DFT results

tetragonal Zr2WPd in P4/mmm by r2SCAN meta-GGA => stiffness coefficient c11 240 GPa, stiffness coefficient c12 131 GPa, stiffness coefficient c13 114 GPa, stiffness coefficient c33 216 GPa, stiffness coefficient c44 51.6 GPa, stiffness coefficient c66 49.4 GPa
orthorhombic LiCa7Ge3H3 in Pnma, Va_Li, in the growth that favours it most by r2SCAN with HSE06 band edges (remark: further charges may be stable) => defect formation energy with EF halfway between the VBM and CBM 0.37 eV
Zr3GaN in Cmcm by r2SCAN meta-GGA => density of electronic states at εF 0.52 per eV per atom
double perovskite calcium orthotellurate, conduction electrons by r2SCAN + SOC => 900 K Seebeck coefficient when doped to 1e+18 carriers per cubic centimeter -646 uV/K, 900 K Seebeck coefficient when doped to 1e+19 carriers per cubic centimeter -449 uV/K, 900 K Seebeck coefficient when doped to 1e+20 carriers per cubic centimeter -264 uV/K, 900 K Seebeck coefficient when doped to 1e+21 carriers per cubic centimeter -126 uV/K
monoclinic K3Al4(PO4)2F9 in P21/m by r2SCAN meta-GGA => electron effective mass mn* (density of states) 0.53 m_e, effective density of states for electrons at T = 300 K 9.8e+18 cm^-3, energy separation to the next conduction band 0.65 eV, effective mass (holes) 34 m_e, density of states effective mass of holes 21 m_e, effective valence band density of states (300 K) 2.4e+21 cm^-3
Sr2CaSbO6 in C2/m by r2SCAN meta-GGA => product of resistivity and electron mean free path along the least favourable axis 63.0 ×10⁻¹⁶ Ω m², transport spin polarisation -100 %
tetragonal LaOBr (lanthanum oxybromide) in P4/nmm, on the r2SCAN structure by r2SCAN0 => theoretical band gap Eg 6.37 eV [experimental value: optical gap 5.35 eV (powder, diffuse reflectance edge)]
hexagonal Pd2Au3In3 in P-62m by r2SCAN meta-GGA => N(EF) with SOC 0.21 per eV per atom
CaFI on phosphorene by r2SCAN+rVV10 => adhesion energy 12.8 meV/Å^2, interlayer spacing 3.68 angstrom, interface dipole energy -0.110 eV
hexagonal Rb3As (rubidium arsenide) in P63/mmc, mobile holes (h⁺) by r2SCAN + SOC (remark: The undoped crystal's own electrons and holes change the coefficient by 10 μV/K or more up to 10¹⁹ per cm³ at 300 K, up to 10²⁰ at 600 K and up to 10²¹ at 900 K, and the second set's often at heavier doping and lower temperature too. Those values, of which some even have their sign reversed, hang on the gap, and on giving electrons and holes the same relaxation time. r2SCAN usually makes a gap too narrow. HSE06 gives these bands a gap of 0.39 eV) => 600 K Seebeck coefficient when doped to 1e+18 carriers per cubic centimeter -146 uV/K, 600 K Seebeck coefficient when doped to 1e+19 carriers per cubic centimeter -133 uV/K, 600 K Seebeck coefficient when doped to 1e+20 carriers per cubic centimeter 208 uV/K, 600 K Seebeck coefficient when doped to 1e+21 carriers per cubic centimeter 185 uV/K
TiWB4 in Immm by time-dependent r2SCAN => TDDFT principal electron energy-loss peak position 25.1 eV
monoclinic MnCu2Zn6(010) surface in C2/m, 7.6 Å film by DFT (PBEsol) (remark: not the ground state) => vacuum work function 4.43 eV
rhombohedral ordered Hf0.5Ti0.5Mn2 in R3m by r2SCAN meta-GGA => magnetization M 0.67 Bohr magnetons per atom
VNi5Rh6 in Immm by r2SCAN meta-GGA => mean Bader charge on vanadium atoms 1.27 e, mean Bader charge on nickel atoms 0.14 e, mean Bader charge on rhodium atoms -0.33 e
orthorhombic TiNbW2Al12 in Pmmm, +1.5% uniaxial strain along [100], other dimensions held by HSE06 hybrid DFT => D(E) averaged from about 0.4 eV below to about 0.4 eV above EF 0.249 states/eV per atom
orthorhombic Mg5Zn in Amm2 by r2SCAN meta-GGA => volume per atom 20.8 Å^3/atom